Computed values

Within r²SCAN+rVV10, Cs$_2$K$_3$CuAs$_2$ (P6$_3$/mmc) is found to have an E$_f$ of -0.5 eV per atom.

Within DFT-HSE06, LaAg$_2$Al$_2$ (I4/mmm) (remark: doubtful: it includes the strain energy of another functional's geometry) is found to have an E$_f$ of -0.4 eV per atom.

Within r²SCAN+rVV10, lanthanum ditelluride (LaTe$_2$) (Pma2) is found to have an E$_f$ of -1.6 eV per atom.

Sc$_3$RhNi$_2$ (P4/mmm) was studied in DFT-PBEsol, where its E$_f$ equals -0.7 eV per atom.

Ca2SbF (Pmmn) was studied in DFT-r2SCAN, where its E$_f$ equals -2.3 eV per atom.

SrGe$_2$F$_6$ (C2/c) was studied in DFT-r2SCAN, where its E$_f$ equals -2.9 eV per atom.

Within DFT-PBEsol, ordered Ga$_{0.75}$Al$_{0.25}$Sb$_{0.25}$As$_{0.75}$ (Pm) is found to have an E$_f$ of -0.3 eV per atom.

Within DFT-r2SCAN, monoclinic MoO2 (P21/c) is found to have an E$_f$ of -2.1 eV per atom. When MoO2 (P21/c) is measured, the formation enthalpy is -588.9 kJ/mol (298 K).

Within DFT-r2SCAN, Ti$_2$TaC$_2$ (C2/c) is found to have an E$_f$ of -0.8 eV per atom.

Within DFT-r2SCAN, ZrMoGaC (P3m1) is found to have an E$_f$ of -0.5 eV per atom.

Nb$_5$AlC$_2$ (P$\bar{6}$m2) was studied in SCAN (remark: doubtful: it includes the strain energy of another functional's geometry), where its E$_f$ equals -0.4 eV per atom.

Ga$_4$Al$_3$NP$_6$ (R3m) was studied in PET-MAD-S 1.6 (machine-learned potential), where its E$_f$ equals -0.6 eV per atom.

Within DFT-PBEsol, Sc$_3$AlO$_6$ (Cmc2$_1$) is found to have an E$_f$ of -3.4 eV per atom.

Within r²SCAN+rVV10, RbYCuBr$_5$ (C2/c) is found to have an E$_f$ of -1.6 eV per atom.

Sc$_2$WO$_6$ (P321) was studied in DFT-r2SCAN, where its E$_f$ equals -3.2 eV per atom.

Within revPBE, monoclinic magnesium tungstate is found to have an E$_f$ of -2.3 eV per atom. In experiments on it, the formation enthalpy is -1517 kJ/mol (298 K, Kubaschewski's thermochemical tables).